Q: What does PBEsol+DMFT give for Sc4TaTiCo6 [I4/mmm]?
A: The electronic specific-heat coefficient γ is 48.20 mJ/(mol K²).

Task: estimate the PBEsol+DMFT result for NbPt6Zn [P4/mmm, #123].
Answer: electronic specific-heat coefficient γ 10.960 mJ/(mol K²)

Q: What does PBEsol+DMFT give for VCu2 [Cmcm]?
A: The electronic specific-heat coefficient γ is 16.233 mJ/(mol K²).

Q: What does PBEsol+DMFT give for Ni2In3 [P-3m1, #164]?
A: The electronic specific-heat coefficient γ is 4.590 mJ/(mol K²).

Q: What does PBEsol+DMFT give for Co2Ni9As [P4/mmm, #123] (-0.8% isotropic strain within the (001) plane)?
A: The electronic specific-heat coefficient γ is 239.4 mJ/(mol K²).

Task: estimate the PBEsol+DMFT result for NbSnS4 [P2/m, #10].
Answer: electronic specific-heat coefficient γ 9.012 mJ/(mol K²)

Task: estimate the PBEsol+DMFT result for a (110) slab of Sc2IrCo [Fm-3m, #225] (film thickness 4.4 Å).
Answer: electronic specific-heat coefficient γ 6.972 mJ/(mol K²)

Q: What does PBEsol+DMFT give for NiCuBi2 [P-3m1, #164]?
A: The electronic specific-heat coefficient γ is 4.624 mJ/(mol K²).

Q: What does PBEsol+DMFT give for FeRu2 [I4/mmm, #139]?
A: The electronic specific-heat coefficient γ is 16.215 mJ/(mol K²).

Task: estimate the PBEsol+DMFT result for V4SnN2O [P-6m2] (on the lattice of Ti4SnN2O).
Answer: electronic specific-heat coefficient γ 34.328 mJ/(mol K²)

Task: estimate the PBEsol+DMFT result for TaWCo3Cu [R3m, #160].
Answer: electronic specific-heat coefficient γ 32.352 mJ/(mol K²)

Task: estimate the PBEsol+DMFT result for FeTeS [P2/m, #10].
Answer: electronic specific-heat coefficient γ 7.803 mJ/(mol K²)

Task: estimate the PBEsol+DMFT result for Ir2Co2SiGe [P4mm, #99] (1/1 superlattice).
Answer: electronic specific-heat coefficient γ 24.348 mJ/(mol K²)

Q: What does PBEsol+DMFT give for ScCo2Sn [Fm-3m] (at 10 GPa)?
A: The electronic specific-heat coefficient γ is 30.740 mJ/(mol K²).

Task: estimate the PBEsol+DMFT result for a (010) slab of Ti4CoAl3 [Cm, #8] (film thickness 4.5 Å).
Answer: electronic specific-heat coefficient γ 63.040 mJ/(mol K²)

Task: estimate the PBEsol+DMFT result for CrRu3 [Pm-3m, #221].
Answer: electronic specific-heat coefficient γ 14.112 mJ/(mol K²)

Q: What does PBEsol+DMFT give for D019 MoCo3 [P6_3/mmc, #194]?
A: The electronic specific-heat coefficient γ is 19.024 mJ/(mol K²).

Task: estimate the PBEsol+DMFT result for W3VSe8 [P-6m2, #187] (+0.8% isotropic strain within the (10-10) plane).
Answer: electronic specific-heat coefficient γ 15.10 mJ/(mol K²)

Q: What does PBEsol+DMFT give for VZr5C6 [C2/m, #12] (using the HfZr5C6 cell parameters)?
A: The electronic specific-heat coefficient γ is 9.65 mJ/(mol K²).

Q: What does PBEsol+DMFT give for Ni3Sn [Pm-3m, #221] (using the Ni3Ga cell parameters)?
A: The electronic specific-heat coefficient γ is 6.640 mJ/(mol K²).
When Ni3Sn (P63/mmc) is measured, the Sommerfeld coefficient is 9 mJ/(mol K²) (from the heat capacity, on a polycrystal).

Q: What does PBEsol+DMFT give for CoPt3Ti3Al [C222, #21] (using the CoAg3Ti3Al cell parameters)?
A: The electronic specific-heat coefficient γ is 15.544 mJ/(mol K²).

Task: estimate the PBEsol+DMFT result for FeIr3 [Pm-3m, #221].
Answer: electronic specific-heat coefficient γ 14.656 mJ/(mol K²)

Task: estimate the PBEsol+DMFT result for Nb3SnO8 [P2, #3].
Answer: electronic specific-heat coefficient γ 37.46 mJ/(mol K²)

Task: estimate the PBEsol+DMFT result for a (010) slab of Ir5RhAl6 [Cmmm, #65] (film thickness 12.7 Å).
Answer: electronic specific-heat coefficient γ 7.21 mJ/(mol K²)